Calculations on cubic intermetallic CuAl₃ (space group No. 221) with PET-OMAD-S (machine-learned potential) yield a lowest optical phonon at the zone centre (negative if imaginary) of 100.6 cm⁻¹, a mean linear thermal expansion coefficient at 300 K of 10.94 10⁻⁶/K, a mean Grüneisen parameter at 300 K of 1.068, a heat capacity at constant pressure at 300 K of 93.08 J/(mol K) and an entropy at 298.15 K of 128.64 J/(mol K). Calculations on cubic intermetallic LaPb₃ (space group No. 221) (at 8 GPa) with PET-OMAD-S (machine-learned potential) yield a lowest optical phonon at the zone centre (negative if imaginary) of 70.59 cm⁻¹, a mean linear thermal expansion coefficient at 300 K of 13.23 10⁻⁶/K, a mean Grüneisen parameter at 300 K of 2.116, a heat capacity at constant pressure at 300 K of 100.88 J/(mol K) and an entropy at 298.15 K of 202.32 J/(mol K). In the lab, LaPb3 (Pm-3m) at ambient pressure shows a linear thermal expansion coefficient of 17.7 10⁻⁶/K (298 K, thermal expansion measured between 77 and 900 K). Calculations on rhombohedral AlBP₂ (space group No. 160) with PET-OMAD-S (machine-learned potential) yield a lowest optical phonon at the zone centre (negative if imaginary) of 132.2 cm⁻¹, a mean linear thermal expansion coefficient at 300 K of 3.798 10⁻⁶/K, a thermal expansion coefficient across the c axis at 300 K of 6.312 10⁻⁶/K, a thermal expansion coefficient along the c axis at 300 K of -1.230 10⁻⁶/K, a mean Grüneisen parameter at 300 K of 0.594 and a heat capacity at constant pressure at 300 K of 74.92 J/(mol K). With PBEsol, we obtain for tetragonal ordered Hf₀.₇₅Ti₀.₂₅N (space group No. 123) a lowest optical phonon at the zone centre (negative if imaginary) of 105.2 cm⁻¹, a mean linear thermal expansion coefficient at 300 K of 6.418 10⁻⁶/K, a thermal expansion coefficient across the c axis at 300 K of 6.992 10⁻⁶/K, a thermal expansion coefficient along the c axis at 300 K of 5.269 10⁻⁶/K, a mean Grüneisen parameter at 300 K of 1.840 and a heat capacity at constant pressure at 300 K of 39.80 J/(mol K). With PET-OMAD-S (machine-learned potential), we obtain for tetragonal ordered Ga₀.₅Al₀.₅Sb (space group No. 115) a lowest optical phonon at the zone centre (negative if imaginary) of 51.75 cm⁻¹, a mean linear thermal expansion coefficient at 300 K of 5.460 10⁻⁶/K, a mean Grüneisen parameter at 300 K of 0.586, a heat capacity at constant pressure at 300 K of 46.74 J/(mol K) and an entropy at 298.15 K of 72.08 J/(mol K). With PET-OMAD-S (machine-learned potential), we obtain for orthorhombic intermetallic TiCu (space group No. 62) a lowest optical phonon at the zone centre (negative if imaginary) of 35.58 cm⁻¹, a mean linear thermal expansion coefficient at 300 K of 12.99 10⁻⁶/K, a mean Grüneisen parameter at 300 K of 1.752, a heat capacity at constant pressure at 300 K of 47.60 J/(mol K) and an entropy at 298.15 K of 62.92 J/(mol K). Calculations on rhombohedral calcium titanium oxide (CaTiO₃) (space group No. 148) with PBEsol yield a lowest optical phonon at the zone centre (negative if imaginary) of 187.3 cm⁻¹, a mean linear thermal expansion coefficient at 300 K of 7.049 10⁻⁶/K, a mean Grüneisen parameter at 300 K of 1.144, a heat capacity at constant pressure at 300 K of 96.70 J/(mol K) and an entropy at 298.15 K of 89.55 J/(mol K). When CaTiO3 (Pnma) is measured, the linear thermal expansion coefficient is 13.04 10⁻⁶/K (298 to 773 K) and the standard entropy is 93.7 J/(mol K) (298 K). When CaTiO3 (orthorhombic perovskite, Pnma) is measured, the Grüneisen parameter is 1.7 (293 K). When CaTiO3 (α) is measured, the heat capacity is 97.65 J/(mol K) (298 K). With PBEsol, we obtain for In2NP (space group P3m1) a lowest optical phonon at the zone centre (negative if imaginary) of 57.34 cm⁻¹, a mean linear thermal expansion coefficient at 300 K of 5.163 10⁻⁶/K, a thermal expansion coefficient across the c axis at 300 K of 6.071 10⁻⁶/K, a thermal expansion coefficient along the c axis at 300 K of 3.346 10⁻⁶/K, a mean Grüneisen parameter at 300 K of 0.742 and a heat capacity at constant pressure at 300 K of 87.16 J/(mol K). Calculations on defect chalcopyrite CdGa₂Se₄ with PET-OMAD-S (machine-learned potential) yield a lowest optical phonon at the zone centre (negative if imaginary) of 63.38 cm⁻¹, a mean linear thermal expansion coefficient at 300 K of 9.127 10⁻⁶/K, a mean Grüneisen parameter at 300 K of 0.615, a heat capacity at constant pressure at 300 K of 166.88 J/(mol K) and an entropy at 298.15 K of 268.87 J/(mol K). Experiment gives CdGa2Se4 (I-4) a linear thermal expansion coefficient of 14 10⁻⁶/K (along a, 300 to 873 K). With PBEsol, we obtain for monoclinic ZrO2 (space group P21/c) (at 12 GPa) a lowest optical phonon at the zone centre (negative if imaginary) of 186.4 cm⁻¹, a mean linear thermal expansion coefficient at 300 K of 3.595 10⁻⁶/K, a mean Grüneisen parameter at 300 K of 0.609, a heat capacity at constant pressure at 300 K of 54.63 J/(mol K) and an entropy at 298.15 K of 46.71 J/(mol K). In the lab, ZrO2 (P21/c) at ambient pressure shows a heat capacity of 55.5 J/(mol K) (298 K, unstabilized). In the lab, ZrO2 (baddeleyite, P21/c) at ambient pressure shows a standard entropy of 50.36 J/(mol K) (298.15 K). In the lab, ZrO2 (monoclinic, P21/c) at ambient pressure shows a linear thermal expansion coefficient of 7.72 10⁻⁶/K (298 to 1323 K). With PET-OMAD-S (machine-learned potential), we obtain for CdZn3S4 (space group Cm) a lowest optical phonon at the zone centre (negative if imaginary) of 50.89 cm⁻¹, a mean linear thermal expansion coefficient at 300 K of 5.913 10⁻⁶/K, a mean Grüneisen parameter at 300 K of 0.684, a heat capacity at constant pressure at 300 K of 182.40 J/(mol K) and an entropy at 298.15 K of 251.36 J/(mol K). Calculations on hexagonal close-packed Ti with PET-OMAD-S (machine-learned potential) yield a lowest optical phonon at the zone centre (negative if imaginary) of 135.9 cm⁻¹, a mean linear thermal expansion coefficient at 300 K of 3.929 10⁻⁶/K, a mean Grüneisen parameter at 300 K of 0.554, a heat capacity at constant pressure at 300 K of 23.33 J/(mol K) and an entropy at 298.15 K of 30.18 J/(mol K). In experiments on it, the linear thermal expansion coefficient is 8.4 10⁻⁶/K (hcp, 298 K), the Grüneisen parameter is 1.09, the heat capacity is 25 J/(mol K) (298.15 K, evaluated compilation) and the standard entropy is 30.63 J/(mol K) (α, 298 K). Calculations on B2AlN3 (space group P3m1) with PBEsol yield a lowest optical phonon at the zone centre (negative if imaginary) of 233.6 cm⁻¹, a mean linear thermal expansion coefficient at 300 K of 3.034 10⁻⁶/K, a thermal expansion coefficient across the c axis at 300 K of 3.917 10⁻⁶/K, a thermal expansion coefficient along the c axis at 300 K of 1.268 10⁻⁶/K, a mean Grüneisen parameter at 300 K of 1.000 and a heat capacity at constant pressure at 300 K of 69.72 J/(mol K). Calculations on hcp Y (space group P63/mmc) (at 4 GPa) with PET-OMAD-S (machine-learned potential) yield a lowest optical phonon at the zone centre (negative if imaginary) of 94.74 cm⁻¹, a mean linear thermal expansion coefficient at 300 K of 7.571 10⁻⁶/K, a mean Grüneisen parameter at 300 K of 0.746, a heat capacity at constant pressure at 300 K of 24.49 J/(mol K) and an entropy at 298.15 K of 43.43 J/(mol K). Measurements on Y (P63/mmc) at ambient pressure find a linear thermal expansion coefficient of 10.8 10⁻⁶/K (mean coefficient), a Grüneisen parameter of 1 (295 K, from tabulated expansion) and a heat capacity of 26.5 J/(mol K) (298.15 K, evaluated compilation). Measurements on Y (SOL-A, P63/mmc) at ambient pressure find a standard entropy of 10.62 cal/(mol K) (298 K). Calculations on smithsonite (ZnCO₃) (space group No. 167) with PBEsol yield a lowest optical phonon at the zone centre (negative if imaginary) of 145.6 cm⁻¹, a mean linear thermal expansion coefficient at 300 K of 11.03 10⁻⁶/K, a mean Grüneisen parameter at 300 K of 1.481, a heat capacity at constant pressure at 300 K of 79.95 J/(mol K) and an entropy at 298.15 K of 81.10 J/(mol K). Experimentally, it has a linear thermal expansion coefficient of 9.07 10⁻⁶/K (calcite type, in the basal plane, 298 K), a heat capacity of 80.1 J/(mol K) (298.15 K) and a standard entropy of 82.4 J/(mol K) (298.15 K). Calculations on Ba2HfO4 (space group I4/mmm) with PBEsol yield a lowest optical phonon at the zone centre (negative if imaginary) of 83.38 cm⁻¹, a mean linear thermal expansion coefficient at 300 K of 9.567 10⁻⁶/K, a mean Grüneisen parameter at 300 K of 1.614, a heat capacity at constant pressure at 300 K of 152.39 J/(mol K) and an entropy at 298.15 K of 203.35 J/(mol K).